Calculated properties

| formula | space group | system | method | remark | result | experiment |
|---|---|---|---|---|---|---|
| CuIn3Pd6 | No. 11 | - | r2SCAN | - | energy above hull 58 meV/atom; cohesive energy 4.03 eV/atom; states at Fermi level 0.31 per eV per atom; unenhanced Sommerfeld coefficient 7.4 mJ/(mol K²); density 10.85 g/cm³ | - |
| As6Co7Mg4 | No. 229 | - | r2SCAN | - | energy above hull 78 meV/atom; cohesive energy 3.68 eV/atom; states at Fermi level 0.26 per eV per atom; unenhanced Sommerfeld coefficient 10.4 mJ/(mol K²); density 6.91 g/cm³ | - |
| CrGa2Rh4Y | No. 123 | - | r2SCAN | - | energy above hull 28 meV/atom; cohesive energy 5.05 eV/atom; states at Fermi level 0.28 per eV per atom; unenhanced Sommerfeld coefficient 5.28 mJ/(mol K²); density 9.56 g/cm³ | - |
| Al2C3Hf5 | No. 166 | - | r2SCAN | - | specific heat at 300 K 0.213 J/(g K); electrons part of heat capacity 2 J/(mol K) | - |
| Ba3O6RbTa | No. 167 | - | r2SCAN, quasi-harmonic to first order, at constant pressure, with the electrons' part, if any | - | heat capacity at constant pressure at 300 K by r2SCAN 241 J/(mol K) | - |
| CoGe2Y | No. 63 | - | r2SCAN | - | isochoric heat capacity (50 K) 28.4 J/(mol K); isochoric heat capacity (100 K) 62.8 J/(mol K); isochoric heat capacity (200 K) 87.2 J/(mol K); isochoric heat capacity (298 K) 93.6 J/(mol K); isochoric heat capacity (600 K) 98.0 J/(mol K); isochoric heat capacity (1000 K) 99.2 J/(mol K) | - |
| Ru2V | No. 71 | - | PBEsol+DMFT | - | electronic heat capacity coefficient γ 12.363 mJ/(mol K²) | - |
| CaCu6Zn6 | No. 71 | - | r2SCAN | - | energy above hull 12 meV/atom; cohesive energy 2.79 eV/atom; states at Fermi level 0.30 per eV per atom; unenhanced Sommerfeld coefficient 9.2 mJ/(mol K²); density 7.43 g/cm³ | - |
| Hg3Te2Br2 | I213 | - | r2SCAN+rVV10 | - | isochoric heat capacity (50 K) 114.1 J/(mol K); isochoric heat capacity (100 K) 151.9 J/(mol K); isochoric heat capacity (200 K) 168.0 J/(mol K); isochoric heat capacity (298 K) 171.5 J/(mol K); isochoric heat capacity (600 K) 173.6 J/(mol K); isochoric heat capacity (1000 K) 174.3 J/(mol K) | - |
| Cl5I2Nb | No. 107 | - | r2SCAN+rVV10 | - | energy above hull 106 meV/atom; cohesive energy 3.11 eV/atom; states at Fermi level 0.52 per eV per atom; unenhanced Sommerfeld coefficient 9.76 mJ/(mol K²); density 3.22 g/cm³; formation energy with spin-orbit coupling -1.092 eV/atom | - |
| Co6Ta7 | No. 166 | - | PBEsol+DMFT | - | electronic heat capacity coefficient γ 38.79 mJ/(mol K²) | - |
| GeTe2 | Ibam | - | r2SCAN+rVV10 | - | energy above hull 61 meV/atom; cohesive energy 3.01 eV/atom; states at Fermi level 0.13 per eV per atom; unenhanced Sommerfeld coefficient 0.90 mJ/(mol K²); density 5.25 g/cm³; formation energy with spin-orbit coupling 0.015 eV/atom | - |
| Ga6MnY2 | No. 225 | - | r2SCAN | - | energy above hull 0.0 meV/atom; cohesive energy 3.75 eV/atom; states at Fermi level 0.25 per eV per atom; unenhanced Sommerfeld coefficient 5.22 mJ/(mol K²); density 6.52 g/cm³ | - |
| 1T-ZrTe2 | P-3m1 | - | r2SCAN+rVV10 | - | volume at 300 K 31.38 Å³/atom; density at 300 K 6.11 g/cm³; static bulk modulus 26 GPa; bulk modulus at 0 K 25 GPa; bulk modulus at 300 K 23 GPa; heat capacity at constant pressure at 300 K 74.1 J/(mol K) | density 6.38 g/cm³, heat capacity 74.1 J/(mol K) (298.15 K, low-temperature calorimetry) |
| ruthenium dioxide | No. 60 | double counting: following, bands: pbesol, kelvin: 600 | PBEsol+DMFT at 600 K, paramagnetic | - | paramagnet's gap by DMFT 0.0 eV; mass enhancement by DMFT 1.67; electronic heat capacity coefficient γ by DMFT, per formula unit 10.3 mJ/(mol K²); paramagnet's largest lasting local moment along one axis by DMFT 0.64 μB; largest instantaneous local moment along one axis by DMFT 1.70 μB | RuO2 (P42/mnm): band gap 0 eV (a metal, no gap), Sommerfeld coefficient 5.13 mJ/(mol K²) (from 1.1 to 10 K, from the heat capacity, on a single crystal) |
| Al3As2P | No. 44 | - | PET-OMAD-S (machine-learned potential) | - | lowest optical phonon at the zone centre (negative if imaginary) 86.90 cm⁻¹; mean linear thermal expansion coefficient at 300 K 3.497 10⁻⁶/K; mean Grüneisen parameter at 300 K 0.466; heat capacity at constant pressure at 300 K 130.38 J/(mol K); entropy at 298.15 K 156.66 J/(mol K) | - |
| Ba2Cr7Ga2O22Sn2Zn2 | No. 164 | - | r2SCAN+U | - | energy above hull 0.0 meV/atom; states at Fermi level 0.23 per eV per atom; unenhanced Sommerfeld coefficient 20.4 mJ/(mol K²); density 5.84 g/cm³; formation energy with spin-orbit coupling -2.362 eV/atom | - |
| AuFe2Pd9 | No. 123 | - | r2SCAN | - | energy above hull 5 meV/atom; cohesive energy 4.27 eV/atom; states at Fermi level 0.66 per eV per atom; unenhanced Sommerfeld coefficient 18.7 mJ/(mol K²); density 11.86 g/cm³; formation energy with spin-orbit coupling -0.137 eV/atom | - |
| zinc-blende beryllium oxide (BeO) | - | - | PBEsol | - | heat capacity at constant pressure at 300 K 25.70 J/(mol K); entropy at 298.15 K 14.006 J/(mol K) | BeO (P63mc): heat capacity 26.2 J/(mol K) (ceramic, 99.9% BeO); BeO (alpha, P63mc): standard entropy 13.77 J/(mol K) (298.15 K) |
| HfZrRuCo | F-43m | (110) surface, 4.5 Å film | PBEsol+DMFT | - | electronic heat capacity coefficient γ 10.268 mJ/(mol K²) | - |
| Fe10Ge10Tm9 | No. 71 | - | r2SCAN | - | energy above hull 38 meV/atom; states at Fermi level 0.48 per eV per atom; unenhanced Sommerfeld coefficient 32.5 mJ/(mol K²); density 9.24 g/cm³; net moment without 4f moments 0.00 μB per formula unit | - |
| OPdTi2Zr | No. 140 | - | r2SCAN | - | energy above hull 15 meV/atom; cohesive energy 5.85 eV/atom; states at Fermi level 0.59 per eV per atom; unenhanced Sommerfeld coefficient 6.95 mJ/(mol K²); density 6.98 g/cm³ | - |
| Si0.7Ca0.24Al0.06O0.413N0.878 glass | - | - | r2SCAN+rVV10 | a learned potential made the glass | vibrational entropy at 300 K 1.59 k_B per atom; zero-point energy 98.9 meV/atom | - |
| Cu2PtZn6 | No. 164 | - | r2SCAN | - | energy above hull 72 meV/atom; cohesive energy 2.67 eV/atom; states at Fermi level 0.19 per eV per atom; unenhanced Sommerfeld coefficient 3.96 mJ/(mol K²); density 9.84 g/cm³; formation energy with spin-orbit coupling -0.185 eV/atom | - |
| PdRhSn | No. 194 | - | r2SCAN | - | energy above hull 19 meV/atom; cohesive energy 4.71 eV/atom; states at Fermi level 0.36 per eV per atom; unenhanced Sommerfeld coefficient 2.55 mJ/(mol K²); density 11.17 g/cm³; formation energy with spin-orbit coupling -0.439 eV/atom | - |
| As12Fe4Sn | No. 204 | - | r2SCAN | - | energy above hull 59 meV/atom; cohesive energy 3.36 eV/atom; states at Fermi level 0.22 per eV per atom; unenhanced Sommerfeld coefficient 9.0 mJ/(mol K²); density 7.03 g/cm³; formation energy with spin-orbit coupling -0.045 eV/atom | - |
| La2MgPtSe5 | Pnma | - | PET-MAD, harmonic, on a structure that the potential relaxed and DFT didn't | - | ratio of the lowest phonon gap's upper edge to its lower (1 if there is no gap) by a learned potential 1; zero-point energy by a learned potential 24.4 meV per atom; vibrational entropy at 298 K by a learned potential 351.9 J/(mol K) | - |
| Ge2HfO8Pb | No. 65 | - | r2SCAN | - | lowest optical phonon at the zone centre (negative if imaginary) 68.58 cm⁻¹; mean linear thermal expansion coefficient at 300 K 4.449 10⁻⁶/K; mean Grüneisen parameter at 300 K 1.045; heat capacity at constant pressure at 300 K 225.0 J/(mol K); entropy at 298.15 K 216.4 J/(mol K) | - |
| CuSr2Zn3 | No. 69 | - | r2SCAN | - | energy above hull 22 meV/atom; cohesive energy 2.17 eV/atom; states at Fermi level 0.66 per eV per atom; unenhanced Sommerfeld coefficient 9.24 mJ/(mol K²); density 4.91 g/cm³ | - |
| GePtSc2 | No. 11 | - | r2SCAN, harmonic | - | vibrational entropy at 298 K by r2SCAN 139.2 J/(mol K); highest phonon at Γ without the LO shift by r2SCAN 277 cm⁻¹; most imaginary phonon (negative, or 0 if there is none) by r2SCAN 0 cm⁻¹; lowest optical phonon at Γ (negative if imaginary) by r2SCAN 64 cm⁻¹; mean phonon frequency by r2SCAN 160 cm⁻¹; zero-point energy by r2SCAN 29.7 meV per atom | - |
| 88HfO2·12TiO2 glass | - | - | r2SCAN+rVV10 | a learned potential made the glass | vibrational entropy at 300 K 2.39 k_B per atom; zero-point energy 68.6 meV/atom | - |
| NiPtS4 | No. 10 | - | r2SCAN+rVV10 | - | isochoric heat capacity (50 K) 19.8 J/(mol K); isochoric heat capacity (100 K) 58.8 J/(mol K); isochoric heat capacity (200 K) 111.6 J/(mol K); isochoric heat capacity (298 K) 130.2 J/(mol K); isochoric heat capacity (600 K) 144.6 J/(mol K); isochoric heat capacity (1000 K) 147.6 J/(mol K) | - |